{"formula": "Hf2RePt", "sg": "Cmmm, orthorhombic", "xc": "PBEsol", "atomic volume [Å³ per atom]": 17.4}
{"formula": "pyrochlore Cd2Ta2O7", "xc": "r²SCAN+D3(BJ)-ATM", "atomic volume [Å³ per atom]": 12.7, "experimental value": "volume = 12.71 Å³/atom (diffraction)"}
{"formula": "Th2Zn", "sg": "I4/mcm", "xc": "r2SCAN", "atomic volume [Å³ per atom]": 26.9, "experimental value": "volume = 27.15 Å³/atom (diffraction)"}
{"formula": "Rb2Mo3As3", "sg": "P-6m2, hexagonal", "xc": "r²SCAN+rVV10", "atomic volume [Å³ per atom]": 26.0}
{"formula": "MoZn6", "sg": "Fm-3m", "xc": "PET-OMat-S (machine-learned potential)", "atomic volume [Å³ per atom]": 16.4}
{"formula": "C2Cl6Se", "sg": "P21/m, monoclinic", "case": "at 3 GPa", "xc": "rev-vdW-DF2", "atomic volume [Å³ per atom]": 21.3}
{"formula": "SrNi3Ge2", "sg": "C2/m, monoclinic", "xc": "r2SCAN", "atomic volume [Å³ per atom]": 16.5}
{"formula": "NbPd2Pt9", "sg": "P4/mmm, tetragonal", "xc": "r2SCAN", "atomic volume [Å³ per atom]": 15.3}
{"formula": "cinnabar-type HgSe", "sg": "P3221, trigonal", "xc": "r²SCAN+D3(BJ)", "atomic volume [Å³ per atom]": 26.4, "experimental value": "HgSe (F-43m): volume = 27.98 Å³/atom (diffraction)"}
{"formula": "Sc3Ni", "sg": "Immm", "xc": "optB88-vdW", "atomic volume [Å³ per atom]": 19.3}
{"formula": "Ca2Ni2Ge", "sg": "C2/c, monoclinic", "xc": "r2SCAN", "atomic volume [Å³ per atom]": 18.9}
{"formula": "Ni2As", "sg": "Cmc21, orthorhombic", "xc": "r2SCAN", "atomic volume [Å³ per atom]": 12.2}